Computed values

orthorhombic PtHfGe in Pnma, no. 62 by HSE06 + spin-orbit coupling => intrinsic a-axis thermopower at 300 K 17 μV K⁻¹, intrinsic a-axis thermopower at 600 K 40 μV K⁻¹, intrinsic a-axis thermopower at 900 K 43 μV K⁻¹, thermopower S (undoped, b direction, 300 K) -29 μV K⁻¹, thermopower S (undoped, b direction, 600 K) -42 μV K⁻¹, thermopower S (undoped, b direction, 900 K) -46 μV K⁻¹
antimonselite (antimony triselenide), V(Sb) center, 4c site (0.03, 0.25, 0.17), most favorable growth conditions for this defect by r2SCAN+rVV10 with HSE06 band edges (remark: further charges may be stable) => formation energy for E_F in the middle of the band gap 0.40 eV
orthorhombic Zn3Cs2S4 in Ibam, no. 72 by r2SCAN+rVV10 => stiffness matrix element C44 24.0 GPa, stiffness matrix element C55 20.0 GPa, stiffness matrix element C66 25.9 GPa
Cs3Al2Sb3 in P21/m, O on Sb's site, site 2e at 0.68 0.25 0.27, in the growth that favours it most by r2SCAN+rVV10 with HSE06 band edges => formation energy for E_F in the middle of the band gap 1.25 eV
Na3Bi2SbTe6 in C2/m by AM05 (remark: doubtful: it includes the strain energy of another functional's geometry) => enthalpy of mixing ΔH_mix from the R-3m end members NaBiTe2 and NaSbTe2 0.628 meV per atom
K2ZnGeS4 in I-4 by r2SCAN+rVV10 => occupation n_4p per Ge atom 2.2, occupation n_3p per S atom 4.9, band center ε_3p − E_VBM of occupied S states -1.86 eV
cubic InNi4Ge3 in Im-3m, no. 229 by PBEsol => density of states N(E) averaged over approximately E_F ± 0.2 eV 0.486 states/eV per atom, G_VRH 23.87 GPa, Young's modulus (Voigt–Reuss–Hill average) 67.90 GPa, c11 174.2 GPa, c12 132.2 GPa, c44 26.01 GPa
orthorhombic Rh3Ni3Nb2 in Pmmm, no. 47 by r²SCAN => NN Nb–Rh separation 2.63 Å, nearest-neighbour spacing d(Ni–Ni) 2.63 Å, NN Ni–Rh separation 2.63 Å
monoclinic Zn3Se2S in Cc, no. 9 by r²SCAN => principal EFG component V_zz at the S site 0.53 ×10²¹ V/m², sulfur electric field gradient (EFG) asymmetry parameter 0.25, S quadrupolar coupling constant C_Q (absolute value) 0.888 MHz, highest nuclear quadrupole resonance frequency of sulfur 0.448 MHz
trigonal Zn4Au9Ag2 in P-3m1, no. 164 by r²SCAN => plasma energy 6.98 eV, rms band velocity at the Fermi level 10.7 ×10⁵ m/s, electrical resistivity times electron MFP 11.3 ×10⁻¹⁶ Ω m², lowest plasma frequency ω_p 6.35 eV, maximum plasma energy ħω_p 7.27 eV, product of bulk resistivity and mean free path (ρ_0λ) along the optimal axis 10.7 ×10⁻¹⁶ Ω m²
Pnma NiGe(101) on Fm-3m ThO2(111) by r2SCAN+rVV10 => shortest interfacial contact distance 1.99 Å, interfacial dipole shift 1.21 eV
triclinic BiMnO5As in P-1, no. 2 by PBEsol+DMFT at 600 K with no U on the anions => DMFT absorption onset (α = 5 μm⁻¹) in the insulating state 3.0 eV, absorption coefficient at a wavelength of 633 nm from dynamical mean-field theory 0.0 per μm, reflectivity at 633 nm (DMFT) 15 %, PM-state gap in the DMFT optical-response calculation 2.5 eV, fraction of incident solar energy absorbed by the 200 nm insulating layer in DMFT 10 %
orthorhombic Mn6SrGe6 in Cmmm, no. 65 by r²SCAN => average volume of strontium atoms by Bader partitioning 16.7 Å³, average volume of manganese atoms by Bader partitioning 13.2 Å³, average volume of germanium atoms by Bader partitioning 20.8 Å³
Ba2V3F10 in C2/m by r2SCAN+U => NN V–F separation 2.04 Å, NN Ba–F separation 2.61 Å
tetragonal In2CuPS2 in I-4m2, no. 119 by r²SCAN => mean force-constant self-term for Cu 47 N/m, mean force-constant self-term for In 147 N/m, mean force-constant self-term for P 177 N/m, mean force-constant self-term for S 132 N/m
BiTaO4 in Cm by r²SCAN => stiffness matrix element C11 123 GPa, stiffness matrix element C12 85.5 GPa, stiffness matrix element C13 62.2 GPa, stiffness matrix element C22 244 GPa, stiffness matrix element C23 42.2 GPa, stiffness matrix element C33 189 GPa
rhombohedral Sn3As2Te2S4 in R-3m, no. 166 by r2SCAN + spin-orbit coupling (remark: The undoped crystal's own electrons and holes change the coefficient by 10 μV/K or more up to 10¹⁸ per cm³ at 300 K, up to 10¹⁹ at 600 K and up to 10²⁰ at 900 K, and the second set's often at heavier doping and lower temperature too. Those values hang on the gap, and on giving electrons and holes the same relaxation time. r2SCAN usually makes a gap too narrow. HSE06 gives these bands a gap of 0.18 eV) => undoped electrical conductivity over relaxation time at 300 K 0.27 ×10¹⁸ per Ω m s, undoped electrical conductivity over relaxation time at 600 K 1.9 ×10¹⁸ per Ω m s, undoped electrical conductivity over relaxation time at 900 K 5.0 ×10¹⁸ per Ω m s
SrS3O10 in P21/c by r²SCAN => hole effective mass m_h* at 10° from the (100) normal 7.7 m_e, m_h* (∥ b) 14 m_e
monoclinic Zn4AgNi in C2/m, no. 12 by r²SCAN => width of the hyperbolic region 0.00 eV, average interband contribution to Im(ε) in the 800–2500 nm range 30
monoclinic TiTlCsTe3 in C2/c, no. 15 by r2SCAN+rVV10 => occupation n_5p per Cs atom 6.0, band center ε_5p − E_VBM of occupied Cs states -8.79 eV, occupation n_6s per Tl atom 1.9, band center ε_6s − E_VBM of occupied Tl states -5.08 eV, occupation n_6p per Tl atom 1.2, occupation n_3d per Ti atom 2.7
monoclinic BeMgGe2As2P2 in C2, no. 5 by DD-RSH-CAM => calculated band gap 1.42 eV
monoclinic YLaRb2Te4 in P2/m, no. 10 by r2SCAN+rVV10 => effective mass of electrons 0.59 m_e
orthorhombic SrGeOS in Pbcm, no. 57 by r²SCAN => electron density-of-states effective mass 0.80 m_e, effective density of states in the conduction band at 300 K 1.8e+19 cm^-3, energy offset of the second conduction band from the first 0.47 eV, m_h* 2.2 m_e, density of states effective mass of holes 3.8 m_e, N_V (300 K) 1.9e+20 cm^-3
tetragonal AlFe6V in P4/mmm, no. 123 by r²SCAN => μ_0M 1.55 T, P(E_F) -31 %
Hf4PSe5 in C2/m by r²SCAN => lightness in the CIE L*a*b* color space 73, redness (a*) 1, colour coordinate b* 8, C* 8
Ca4MgNi3Si8O24 in C2 by r2SCAN+U => stiffness matrix element C46 2.1 GPa
Pbam Ru5Si3(010) on R-3m YOF(0001) by r2SCAN+rVV10 (remark: this method failed a lab check: work of separation) => separation work 0.59 J/m²
triclinic CoPb2TeO6 in P-1, no. 2 by r2SCAN+U => largest local spin moment inside an integration sphere 2.62 μB [measured: CoPb2TeO6 (P21/c): ordered moment = 2.43 μB (for Co, at 5 K, by neutron diffraction, on a powder)]
LiCaUF8 in I-4, (112) surface, ending in F over F and F, from the bulk band edges by r2SCAN+U => valence band maximum below the vacuum level 7.86 eV
hexagonal KGeP in P63mc, no. 186 by PBEsol => formation enthalpy -0.31 eV/atom
tetragonal ScRbCs2F6 in I4/m, no. 87 by r²SCAN => occupation n_2p per F atom 5.7, band center ε_2p − E_VBM of occupied F states -0.72 eV
orthorhombic RhSc3B7 in Cmcm, no. 63 by r²SCAN => principal EFG component V_zz at the Rh site 0.43 ×10²¹ V/m², rhodium electric field gradient (EFG) asymmetry parameter 0.38